wulfenite (PbMoO4) / r²SCAN / bulk modulus K 76 GPa; vs measured: bulk modulus 67 GPa (scheelite, high-pressure powder x-ray diffraction)
tetragonal Al2SiTe (I-42d, no. 122) / GGA-PBEsol / bulk modulus K 57 GPa
RbKGeSeS2 (C2/m) / r2SCAN+rVV10 / bulk modulus K 20 GPa
hexagonal SrPdO3 (P63mc, no. 186) / r²SCAN / bulk modulus K 71 GPa
C14 HfFe2 (P63/mmc) / r²SCAN / bulk modulus K 150 GPa
YCo2Al10 (Cmcm) / r²SCAN / bulk modulus K 117 GPa
La2MnAlSi2 (P-3m1) / r²SCAN / bulk modulus K 74 GPa
orthorhombic InVO4 / r2SCAN, Reuss's bound at 300 K / bulk modulus K 80 GPa; vs measured: bulk modulus 69 GPa (CrVO4-type)
tetragonal ZrCo4Al8 (I4/mmm, no. 139) / r²SCAN / bulk modulus K 156 GPa
tetragonal Sc4AgIn3 (P4/mmm, no. 123) / r²SCAN / bulk modulus K 75 GPa
tetragonal CaYAu2 (P4/mmm, no. 123) / r²SCAN / bulk modulus K 67 GPa
monoclinic DyPtF7 (P21/c, no. 14) / r²SCAN / bulk modulus K 59 GPa
orthorhombic CaSO4 (Cmcm, no. 63) / r²SCAN / bulk modulus K 47 GPa; vs measured: bulk modulus 56.1 GPa (anhydrite, adiabatic)
La2Pt3AgSi4 (P-4m2) / r²SCAN / bulk modulus K 141 GPa
Mn4Fe3Al (Fmmm) / r²SCAN / bulk modulus K 120 GPa
rhombohedral Mn4CrS8 (R-3m, no. 166) / r²SCAN / bulk modulus K 60 GPa
trigonal NaLiBe2P2 (P-3m1, no. 164) / MACE-MPA-0+D3(BJ) (machine-learned potential) / bulk modulus K 76 GPa
orthorhombic Y2RhIrAl4 (Amm2, no. 38) / r²SCAN / bulk modulus K 98 GPa
rhombohedral RbLi2BiCl6 (R-3, no. 148) / MACE-MPA-0 (machine-learned potential) / bulk modulus K 14 GPa
trigonal Zr10Ga6N (P-31m, no. 162) / r²SCAN / bulk modulus K 121 GPa
ScI2Cl (C2/m) / r2SCAN+rVV10 / bulk modulus K 13 GPa
CdTe (Cmc21) / PET-OMAD-S (machine-learned potential) / bulk modulus K 40 GPa; vs measured: CdTe (F-43m): bulk modulus 42.1 GPa
tetragonal ScPt6Ag (P4/mmm, no. 123) / SevenNet-l3i5 (machine-learned potential) / bulk modulus K 200 GPa
rhombohedral ZrS2 (R-3m, no. 166) / r2SCAN+rVV10 / bulk modulus K 36 GPa; vs measured: ZrS2 (P-3m1): bulk modulus 32.7 GPa (powder, synchrotron XRD without pressure medium)